formula & symmetry & case & theory & remark & result & experimental value \\
\hline
SrHAsO$_{4}$·H$_{2}$O & Pbca, orthorhombic & - & r2SCAN meta-GGA & - & pressure coefficient of the band gap dE_g/dP 44.5 meV/GPa; theoretical V(dE_g/dV) -2.47 eV; theoretical rate of change of the minimum vertical gap with the natural logarithm of volume -2.52 eV; bulk modulus B 55.4 GPa & - \\
Ba$_{6}$Os$_{2}$N$_{6}$O & R$\bar{3}$, rhombohedral & - & MVS & - & N(E) within ~0.4 eV of E$_{F}$ 0.287 states/eV per atom; spin polarisation in the vicinity of the Fermi level 97.49 %; maximum site-projected spin moment 0.824 μ_B & - \\
MgTiIr2 & Fm-3m & - & r2SCAN shifted to the HSE06 gap & - & direct absorption coefficient at 589 nm 93 per μm; η$_{max}$ of an ideal 0.5 μm thick solar cell (direct transitions only) 14.0 % & - \\
Cu$_{6}$InGe & Pmm2, orthorhombic & - & r2SCAN meta-GGA & - & shear modulus of elasticity 45.7 GPa; modulus of elasticity 123 GPa; negative ratio of transverse to axial strain 0.35; mass density 9.01 g/cm^3; bulk modulus B 134 GPa; A^U 0.23 & - \\
Tm$_{3}$Rh$_{4}$Ge$_{13}$ & Pm$\bar{3}$n, cubic & - & r2SCAN meta-GGA & - & formation energy per atom -0.51 eV/atom & - \\
Nb6CoRu & Pm-3 & - & r2SCAN meta-GGA & - & elastic constant C$_{11}$ 370 GPa; elastic constant C$_{12}$ 119 GPa; elastic constant C$_{44}$ 55.4 GPa & - \\
Li$_{2}$PtIn & F$\bar{4}$3m, cubic & - & r2SCAN meta-GGA & - & bulk modulus B 81 GPa & - \\
Tb$_{2}$Al$_{3}$Si$_{2}$ & C2/m, monoclinic & - & r2SCAN meta-GGA & - & Tb 5d PDOS per atom integrated over occupied states 2.5; DOS-weighted average of E − E$_{F}$ over occupied Tb 5d states -2.45 eV; Al 3p PDOS per atom integrated over occupied states 2.0; DOS-weighted average of E − E$_{F}$ over occupied Al 3p states -3.60 eV; Si 3p PDOS per atom integrated over occupied states 2.9; DOS-weighted average of E − E$_{F}$ over occupied Si 3p states -3.51 eV & - \\
rock-salt barium monoselenide & Fm$\bar{3}$m, cubic & - & r2SCAN+rVV10 and r2SCAN & - & centre of the most intense infrared absorption band 111 cm⁻¹; infrared intensity I$_{IR}$ of the strongest IR-active phonon 376 km/mol; summed IR intensity ΣI_IR 376 km/mol; maximum polar-mode LO frequency ω$_{LO}$ 175 cm⁻¹ & zone-centre LO phonon = 156 cm⁻¹ \\
C20H12MnN2O4 & C2/c & - & HSE06 hybrid DFT & - & theoretical energy gap 2.58 eV & - \\
SmMnB$_{4}$ & Pbam, orthorhombic & - & r2SCAN meta-GGA & - & density of states at the Fermi energy 0.26 per eV per atom & - \\
rubidium bromide (100) with a nickel disilicide (111) overlayer & - & - & r2SCAN+rVV10 & this method failed a lab check: work of separation & work of separation 0.27 J m-2 & - \\
NaCdAsO$_{4}$ & Pnma, orthorhombic & - & r2SCAN meta-GGA & - & maximum polar-mode LO frequency ω$_{LO}$ 886 cm⁻¹ & - \\
FePdP (100) surface & P4/nmm, tetragonal & t$_{film}$ = 10.8 Å & DFT (PBEsol) & - & specific surface energy 1.87 J m-2 & - \\
AlB$_{4}$N$_{3}$P$_{2}$ & R3m, rhombohedral & - & DFT (PBEsol) & - & wavenumber of the lowest-lying optical phonon at the Brillouin zone centre (negative if imaginary) 152.6 cm⁻¹ & - \\
Sr$_{6}$NiIn$_{2}$ & P2$_{1}$/c, monoclinic & - & r2SCAN meta-GGA & - & formation energy per atom -0.20 eV/atom & - \\
Nb2Cr3Mn & P63/mmc & - & r2SCAN meta-GGA & - & density of states at the Fermi energy 0.79 per eV per atom & - \\
GdSb$_{3}$O$_{9}$ & P2$_{1}$/m, monoclinic & - & r2SCAN meta-GGA & - & magnetization M 0.00 μB per atom & - \\
Ba$_{2}$O(SO$_{4}$) & C2/m, monoclinic & - & r2SCAN + spin-orbit coupling & - & energy separation of the spin-split valence bands 0.00 meV; coefficient α of the SOC-induced valence-band spin splitting 0.00 eV Å; spin-splitting energy ΔE (CB) 0.00 meV; k-linear conduction-band spin-splitting coefficient 0.00 eV Å & - \\
full-Heusler Co$_{2}$MnGa & - & +3% uniaxial deformation along [111] & DFT (PBEsol) & - & magnetization M 1.02 μB per atom & unstrained Co2MnGa (L21 full Heusler (Cu2MnAl type), Fm-3m): saturation moment per atom = 1.012 μB (magnetometry) \\
Y$_{2}$AuZn$_{4}$Ga$_{3}$ & P$\bar{4}$m2, tetragonal & - & r2SCAN meta-GGA & - & formation energy per atom -0.52 eV/atom & - \\
Li$_{4}$ZnH$_{6}$ & Cc, monoclinic & - & r2SCAN meta-GGA & - & hole eff. mass (b direction) 1.1 mₑ; hole eff. mass (10° from a) 1.8 mₑ; m* of holes at 10° from the normal to (001) 3.0 mₑ & - \\
YPd (010) surface & Cmcm, orthorhombic & top layer Y, then Pd & r2SCAN meta-GGA & - & isotropic surface stress f (tensile positive) 1.2 N/m & - \\
Pnma Co2Si(101) on Fm-3m YSb(100) & - & - & r2SCAN+rVV10 & - & work of separation 2.37 J m-2; shortest nearest-neighbor distance across the interface 2.50 Å; contact potential difference Φ(Co$_{2}$Si) − Φ(YSb) 0.773 eV & - \\